First-principles data

crystal, symmetry, case, experiment, method, remark, result
La2NiRhBi4 intermetallic, #115, -, -, r2SCAN+rVV10, -, ΔE_hull 72 meV/atom; cohesion energy 4.34 eV per atom; electronic density of states at the Fermi level N(EF) 0.73 per eV per atom; bare linear specific-heat coefficient γb 13.84 mJ/(mol K²); D_calc 10.05 g/cm^3; spin-orbit-corrected formation energy per atom -0.645 eV per atom
YVOSe2, C2/m, -, -, DFT-r2SCAN, -, ΔE_hull 62 meV/atom; cohesion energy 5.49 eV per atom; electronic density of states at the Fermi level N(EF) 0.03 per eV per atom; bare linear specific-heat coefficient γb 0.40 mJ/(mol K²); D_calc 5.78 g/cm^3
tetragonal dimolybdenum boride (Mo2B), -, -, "Sommerfeld coefficient = 8.52 mJ/(mol K²), density = 9.26 g/cm³ (tetragonal)", DFT-r2SCAN, -, ΔE_hull 24 meV/atom; cohesion energy 6.14 eV per atom; electronic density of states at the Fermi level N(EF) 0.66 per eV per atom; bare linear specific-heat coefficient γb 4.68 mJ/(mol K²); D_calc 9.24 g/cm^3
Zn3BeO4 (zinc beryllium oxide), #121, -, -, DFT-r2SCAN, -, lattice vibrational entropy at 50 K 8.8 J/(mol K); lattice vibrational entropy at 100 K 36.0 J/(mol K); lattice vibrational entropy at 200 K 92.8 J/(mol K); lattice vibrational entropy at 298 K 144.0 J/(mol K); lattice vibrational entropy at 600 K 260.8 J/(mol K); lattice vibrational entropy at 1000 K 357.6 J/(mol K)
TaRbTeO6, #74, -, -, "r2SCAN, harmonic", -, "first phonon band gap edge ratio from r2SCAN (upper/lower, 1 when there is no gap) 1.1; phonon zero-point energy computed with the r2SCAN functional 66.6 meV/atom; DFT (r2SCAN) vibrational entropy at T = 298 K 207.9 J/(mol K)"
PdCoRu2W2Si6, #42, -, -, PBEsol+DMFT, -, electronic specific heat coefficient 12.76 mJ/(mol K²)
LaPO4, Cmcm, -, "LaPO4 (P21/c): heat capacity = 101.3 J/(mol K) (298 K, calorimetry)", DFT-r2SCAN, -, Cv (T = 50 K) 19.8 J/(mol K); Cv (T = 100 K) 48.6 J/(mol K); Cv (T = 200 K) 82.2 J/(mol K); Cv (T = 298 K) 102.0 J/(mol K); Cv (T = 600 K) 130.8 J/(mol K); Cv (T = 1000 K) 142.2 J/(mol K)
RbAuBr3 (rubidium gold bromide), #12, -, -, r2SCAN+rVV10, -, Cv (T = 50 K) 79.5 J/(mol K); Cv (T = 100 K) 105.5 J/(mol K); Cv (T = 200 K) 119.0 J/(mol K); Cv (T = 298 K) 122.0 J/(mol K); Cv (T = 600 K) 124.0 J/(mol K); Cv (T = 1000 K) 124.5 J/(mol K)
molybdenum sulfide selenide (MoSeS), #164, -, -, r2SCAN+rVV10, -, lattice vibrational entropy at 50 K 5.1 J/(mol K); lattice vibrational entropy at 100 K 18.9 J/(mol K); lattice vibrational entropy at 200 K 50.1 J/(mol K); lattice vibrational entropy at 298 K 74.4 J/(mol K); lattice vibrational entropy at 600 K 123.3 J/(mol K); lattice vibrational entropy at 1000 K 160.5 J/(mol K)
HfTiGe, I4/mmm, "(001) surface, 22.1 Å film", -, PBEsol+DMFT, -, electronic specific heat coefficient 8.964 mJ/(mol K²)
TmAu4, I4/m, -, -, DFT-r2SCAN, 4f levels left out, ΔE_hull 0.0 meV/atom; electronic density of states at the Fermi level N(EF) 0.28 per eV per atom; bare linear specific-heat coefficient γb 3.25 mJ/(mol K²); D_calc 17.06 g/cm^3; spin-orbit-corrected formation energy per atom -0.655 eV per atom
GeSi2, #12, -, -, DFT-PBEsol, -, lowest zone-center optical phonon frequency (negative if imaginary) 99.51 cm-1; orientation-averaged linear thermal expansion coefficient αL(300 K) 3.037 ×10⁻⁶ K⁻¹; Grüneisen coefficient at a temperature of 300 K 0.466; isobaric heat capacity at 300 K 63.09 J/(mol K); entropy at 298.15 K 72.06 J/(mol K)
Ag2SbTe5, P-1, -, -, r2SCAN+rVV10, -, ΔE_hull 93 meV/atom; cohesion energy 2.69 eV per atom; electronic density of states at the Fermi level N(EF) 0.31 per eV per atom; bare linear specific-heat coefficient γb 5.84 mJ/(mol K²); D_calc 7.01 g/cm^3; spin-orbit-corrected formation energy per atom 0.027 eV per atom
beta-tellurium trioxide (TeO3), -, 6 GPa, TeO3 (R-3c) at ambient pressure: standard entropy = 63.48 J/(mol K) (298 K), DFT-PBEsol, -, entropy at 298.15 K 62.96 J/(mol K)
AgGa2Al6, C2/c, -, -, DFT-r2SCAN, -, ΔE_hull 140 meV/atom; cohesion energy 3.21 eV per atom; electronic density of states at the Fermi level N(EF) 0.36 per eV per atom; bare linear specific-heat coefficient γb 7.74 mJ/(mol K²); D_calc 4.28 g/cm^3
CsLaTe2 (cesium lanthanum telluride), #12, -, -, "r2SCAN+rVV10, harmonic", -, "first phonon band gap edge ratio from r2SCAN (upper/lower, 1 when there is no gap) 1; phonon zero-point energy computed with the r2SCAN functional 15.1 meV/atom; DFT (r2SCAN) vibrational entropy at T = 298 K 203.6 J/(mol K)"